Within PBEsol, FeNiF4 (Cmmm) is found to have a volume of 11.5 Å³ per atom.
LuScSe2 (P4/mmm) was studied in r²SCAN, where its volume equals 21.3 Å³ per atom.
BeSiO3 (I-42d) was studied in HSE06, where its volume equals 10.2 Å³ per atom.
Within PBEsol, NiO (R-3m) (+1.2% biaxial strain in the (11-20) plane) is found to have a volume of 8.8 Å³ per atom. In experiments on unstrained NiO (Fm-3m), the volume is 9.11 Å³/atom (diffraction).
Within r²SCAN, PdAc2O4 (I4/mmm) is found to have a volume of 16.2 Å³ per atom.
Within r2SCAN+rVV10, zhangpeishanite (BaClF) is found to have a volume of 22.9 Å³ per atom. When BaClF (P4/nmm) is measured, the volume is 23.25 Å³/atom (diffraction).
ordered Cd0.5Zn0.5Se (R3m) was studied in PBEsol, where its volume equals 25.2 Å³ per atom.
CsCl-type ScPt was studied in PBE+rVV10L, where its volume equals 17.8 Å³ per atom. Measurements on it find a volume of 17.48 Å³/atom (diffraction).